{"compound": "VSc3O4Br4", "space_group": "Fmm2, no. 42", "system": "at 1.5 GPa", "method": "rVV10", "magnetization M [Bohr magnetons per atom]": 0.17}
{"compound": "C18H18N4NiO6", "space_group": "P-1, no. 2", "method": "r2SCAN+rVV10", "magnetization M [Bohr magnetons per atom]": 0.04}
{"compound": "PtS", "space_group": "P4_2/m, no. 84", "method": "r²SCAN", "magnetization M [Bohr magnetons per atom]": 0.00}
{"compound": "RbNaPu2I8", "space_group": "P2/m", "method": "r2SCAN+U", "magnetization M [Bohr magnetons per atom]": 0.83}
{"compound": "Ba2MnF7", "space_group": "P21/c", "method": "r2SCAN+U", "remark": "the magnetic order is undecided", "magnetization M [Bohr magnetons per atom]": 0.40}
{"compound": "AlBe2LiS4", "space_group": "I-42m, no. 121", "method": "r²SCAN", "magnetization M [Bohr magnetons per atom]": 0.00}
{"compound": "Ti2VO5", "space_group": "C2/c", "method": "r2SCAN+U", "magnetization M [Bohr magnetons per atom]": 0.00}
{"compound": "MnCu2Al3", "space_group": "P4/mmm", "method": "r²SCAN", "magnetization M [Bohr magnetons per atom]": 0.48}
{"compound": "Ga3CuIr4", "space_group": "I4/mmm, no. 139", "method": "r²SCAN", "magnetization M [Bohr magnetons per atom]": 0.00}
{"compound": "Mn8O13F3", "space_group": "P1, no. 1", "method": "r2SCAN+U", "magnetization M [Bohr magnetons per atom]": 1.12}
{"compound": "Ir2CsAs2", "space_group": "I4/mmm, no. 139", "method": "r²SCAN", "magnetization M [Bohr magnetons per atom]": 0.00}
{"compound": "FeZr2Hf6", "space_group": "P-62m, no. 189", "method": "r²SCAN", "magnetization M [Bohr magnetons per atom]": 0.00}
{"compound": "ErNbO4", "space_group": "C2/c", "method": "r²SCAN", "remark": "4f moments left out", "magnetization M [Bohr magnetons per atom]": 0.00}
{"compound": "Ga5BaSi3", "space_group": "P4/nmm, no. 129", "method": "r²SCAN", "magnetization M [Bohr magnetons per atom]": 0.00}
{"compound": "MnS2", "space_group": "Pa-3, no. 205", "method": "GGA-PBEsol", "magnetization M [Bohr magnetons per atom]": 0.33}
{"compound": "Co2CuF6", "space_group": "P4_2/mnm, no. 136", "method": "r2SCAN+U", "magnetization M [Bohr magnetons per atom]": 0.00}
{"compound": "TiCo2Ni", "space_group": "I-4m2", "method": "GGA-PBEsol", "magnetization M [Bohr magnetons per atom]": 0.51}
{"compound": "Al8Fe9Y2", "space_group": "R-3m, no. 166", "method": "r²SCAN", "magnetization M [Bohr magnetons per atom]": 0.95}
{"compound": "CoCeSi", "space_group": "P4/nmm, no. 129", "system": "+0.75% uniaxial strain along [001]", "method": "r2SCAN+rVV10", "magnetization M [Bohr magnetons per atom]": 0.42}
{"compound": "Zr2UScN4", "space_group": "P2/m, no. 10", "method": "r²SCAN", "magnetization M [Bohr magnetons per atom]": 0.00}
{"compound": "B2 VRu", "space_group": "Pm-3m", "method": "r²SCAN", "magnetization M [Bohr magnetons per atom]": 0.40}
{"compound": "TlPuTe2", "space_group": "R-3m", "method": "r2SCAN+rVV10", "magnetization M [Bohr magnetons per atom]": 1.25}
{"compound": "Sb2TeO8", "space_group": "P2_1/c, no. 14", "method": "HSE", "magnetization M [Bohr magnetons per atom]": 0.00}
{"compound": "HgCu2Rb4O4", "space_group": "Pmna, no. 53", "method": "r2SCAN+U", "magnetization M [Bohr magnetons per atom]": 0.00}
{"compound": "ZnSnO", "space_group": "P1", "method": "r2SCAN+rVV10", "magnetization M [Bohr magnetons per atom]": 0.00}
{"compound": "Sn3CuLa2", "space_group": "Cm, no. 8", "method": "r²SCAN", "magnetization M [Bohr magnetons per atom]": 0.03}
{"compound": "BaSi2PN5", "space_group": "P2_12_12_1, no. 19", "method": "r2SCAN+rVV10", "magnetization M [Bohr magnetons per atom]": 0.00}
{"compound": "Co2B", "space_group": "I4/mcm, no. 140", "method": "vdW-DF-cx", "magnetization M [Bohr magnetons per atom]": 0.63, "experimental value": "net moment 0.54 μB/atom (at a low temperature, by magnetometry, on a single crystal)"}
{"compound": "HfCrNaTe4", "space_group": "Cm, no. 8", "method": "HISS", "magnetization M [Bohr magnetons per atom]": 0.43}
{"compound": "KTl2ReF8", "space_group": "P2/m", "method": "r²SCAN", "magnetization M [Bohr magnetons per atom]": 0.00}
{"compound": "NiMnSb4", "space_group": "P2/m, no. 10", "method": "r²SCAN", "magnetization M [Bohr magnetons per atom]": 0.00}
{"compound": "YAM (Al2Y4O9)", "method": "r2SCAN+rVV10", "magnetization M [Bohr magnetons per atom]": 0.00}